According to HSE06@PBE, Ge1 Hf1 O8 Zr2 [#82] has a calculated widest gap near the Fermi level of 6.264 eV and a calculated gap between filled and empty levels of 6.264 eV. At the PET-OMAD-S (machine-learned potential) level, Al1 Hf1 Pd2 [#225] (same cell size and shape as HfCu2Al) shows a longitudinal speed of sound in a polycrystal of 5.049 km/s, a transverse speed of sound in a polycrystal of 1.851 km/s and an elastic Debye temperature of 256.9 K. As measured, unstrained Al1 Hf1 Pd2 (Fm-3m) has a Debye temperature of 182 K (polycrystal, calorimetric, T³ term of the low-temperature heat capacity). According to Boltzmann equation in r2SCAN, Li1 Na1 S2 Zn1 [#156] (temperature: 300) has a mean lattice thermal conductivity at 300 K by the Boltzmann equation in r2SCAN of 3.39 W/(m K) and a share of the lattice thermal conductivity that is tunnelling between modes at 300 K by the Boltzmann equation in r2SCAN of 3 %. According to r2SCAN, B4 Ce2 Co9 U4 [#191] has a volume of 12.9 Å³ per atom. At the PBEsol level, SrSc2HfO6 [Pmc21] shows an energy of formation of -3.43 eV per atom. At the PBEsol+D3(BJ) level, Ba1 Bi1 Br1 O2 [#107] (ε_[110] = +2%, uniaxial) shows a calculated smallest direct gap of 1.854 eV. According to r2SCAN, La2CBr [P63/mmc] has an energy of formation of -1.10 eV per atom. At the PBE+SOC level, alpha-germanium telluride [#160] ((11-20) biaxial strain, ε = -1.6%) (remark: doubtful: the gap is so narrow that the bands may be crossed or inverted) shows a calculated smallest direct gap of 0.356 eV. According to PBEsol, Ga2 N1 P1 [#160] (remark: without LO-TO splitting) has a top optical phonon of 561 cm⁻¹. At the linear response in PBEsol level, ordered Ba0.25Sr0.5Ca0.25 [#225] shows an electron-phonon coupling λ of 0.15. At the r2SCAN+U level, Ni5 O6 [#8] shows a volume of 9.8 Å³ per atom. According to PBE, calcium pyrosulfate [#4] has a density of 2.03 g/cm³, an energy above competing phases of -26 meV/atom and a cohesive energy of 4.77 eV/atom. According to LDA, Pb5Ge7 [P3] has a lowest optical phonon at the zone centre (negative if imaginary) of 27.48 cm⁻¹. At the r2SCAN level, orthorhombic MgGeN2 [Pna21] shows a density-of-states mass of the electrons of 0.26 mₑ, an electron mass in the lightest direction of 0.26 mₑ, an electron mass in the heaviest direction of 0.28 mₑ, an electrons' distance to the next band at their edge of 2.39 eV, a density-of-states mass of the holes of 1.65 mₑ and a hole mass in the lightest direction of 0.48 mₑ. At the r2SCAN+rVV10 level, ordered Cs0.5Na0.5Br [#123] shows a calculated least direct gap of 3.95 eV. At the r2SCAN+D3(BJ) level, ordered Cd0.5Hg0.5Te [#156] shows a shear modulus (Hill average) of 13.45 GPa, a Young's modulus (Hill average) of 36.47 GPa, an elastic constant C11 of 61.37 GPa, an elastic constant C12 of 36.05 GPa and an elastic constant C13 of 28.01 GPa. At the SevenNet-0 (machine-learned potential) level, C2 Hf1 W1 [#187] shows a volume of 11.7 Å³ per atom. At the PBEsol level, Al2 As2 In1 Sb1 [#119] shows a density of 4.567 g/cm³, a mean distance to the nearest neighbour of 2.543 Å, a lattice constant a of 4.224 Å, a lattice constant c of 17.95 Å and a mean distance from the As site to its 4 nearest neighbours of 2.564 Å. At the HSE06@PBE level, the tetragonal zirconium dioxide (100) surface (7.2 Å slab) shows a calculated band gap of 5.32 eV. Experiment gives bulk ZrO2 (tetragonal, P42/nmc) a band gap of 5.8 eV. According to HSE06@PBE, antifluorite Na2S [Fm-3m] (+1% biaxial strain in the (001) plane) has a calculated band gap of 3.42 eV. According to PBEsol, In1 N3 Y2 [#164] (same cell size and shape as Sc2InN3) has a mean distance to the nearest neighbour of 2.253 Å and a mean distance from the Y site to its 6 nearest neighbours of 2.278 Å. At the r2SCAN level, Hg1 Mg2 Pd1 [#225] shows a density of 8.32 g/cm³, an energy above competing phases of 32 meV/atom, a cohesive energy of 2.46 eV/atom and a states at Fermi level of 0.28 per eV per atom. At the r2SCAN+U level, Cr2 La2 O5 [#84] shows a density of 6.09 g/cm³ and an energy above competing phases of 139 meV/atom. According to PBE, Pd6SiTe2 [P-62m] has a volume of 17.5 Å³ per atom. At the r2SCAN+D4, averaged at 300 K level, zinc bromide [#166] shows a mean hole mass of 1.42 mₑ. At the PBE level, NiAs-type vanadium phosphide shows an energy of formation of -0.84 eV per atom. Measurements on it find a formation enthalpy of -1.322 eV/atom (298 K, relative to red phosphorus). According to r2SCAN, Cu2 Th1 [#191] has a net moment of 0.00 μB per atom. According to PET-OMAD-S (machine-learned potential), N3 S1 Sc4 [#221] has an energy of formation of -1.84 eV per atom. According to r2SCAN, Ag1 Cu1 Sn1 [#216] has a density of states within about 0.2 eV of the Fermi level of 0.346 states/eV per atom, a mean Fermi velocity of 12.05 10⁵ m/s, a shear modulus (Hill average) of 23.41 GPa, a Young's modulus (Hill average) of 64.49 GPa, an elastic constant C11 of 116.7 GPa and an elastic constant C12 of 73.21 GPa. According to PBE+D3(BJ), B2 lithium iodide has a calculated smallest direct gap of 2.389 eV. Experimentally, LiI (Fm-3m) has a band gap of 6.0 eV. According to PBE, NbAl2Ir [P4/mmm] has an energy of formation of -0.54 eV per atom. At the r2SCAN level, KCuHfS3 [Cmcm] shows an energy of formation of -1.48 eV per atom.